First-principles data

Task: estimate the PBEsol result for CsCu₄S₃ [P4/mmm] (remark: doubtful).
Answer: resistivity ρ at 300 K 87 μΩ cm

Task: estimate the r²SCAN+rVV10 with HSE06 band edges result for Mg on Al's site in Ba2CaAl2As4 [C2/m] (in the growth that favours it most).
Answer: defect formation energy ΔHD,q (q = 0, EF = EV) 0.36 eV and defect formation energy ΔHD,q (q = -1, EF = EV) 0.50 eV

Q: What does r²SCAN give for a (101) slab of La₂Sn₂O₇ (lanthanum stannate) [P1̄]?
A: The specific surface energy is 0.9 J/m².

Q: What does r²SCAN give for LaSnF₇ [P2₁/c]?
A: The volume per atom is 16 Å3/atom.

Q: What does r²SCAN give for Ni₈PtGe₂ [Immm]?
A: The Vzz at the Ge nucleus is -3.01 ×10²¹ V/m², the EFG asymmetry parameter η at the Ge site is 0.27, the Ge quadrupolar coupling constant CQ (absolute value) is 14.2 MHz and the highest zero-field quadrupole resonance frequency of the Ge nuclei is 2.36 MHz.

Q: What does r²SCAN give for BaCo₂In₃ [Cmcm]?
A: The average QTAIM charge of Ba is 1.16 e, the average QTAIM charge of Co is -0.22 e and the average QTAIM charge of In is -0.24 e.

In experiments on unstrained CrSi2 (C40, P6222), the density is 4910 kg/m³. In experiments on unstrained CrSi2 (P6422), a = 4.428, c = 6.368 Å (diffraction).
Q: What does r²SCAN give for C40 chromium disilicide [P6₂22] ([0001] axis strained uniaxially by +0.5%)?
A: The unit-cell edge length a is 4.362 Å, the unit cell dimension c is 6.348 Å, the mass per unit volume is 5.152 g cm⁻³, the average distance from each atom to its closest neighbor is 2.461 Å, the shortest Cr–neighbor distance in the first coordination shell is 2.463 Å and the distance from Cr to its farthest first-shell neighbor is 2.523 Å.

Q: What does r²SCAN give for an Ir_Sn center in kesterite-type CZTSe (doped with 12.5% iridium)?
A: The unit-cell edge length a is 5.677 Å, the unit cell dimension c is 11.37 Å, the average distance from the dopant site to its 4 nearest neighbors is 2.394 Å and the ΔV_atom/V_atom is -0.925 %.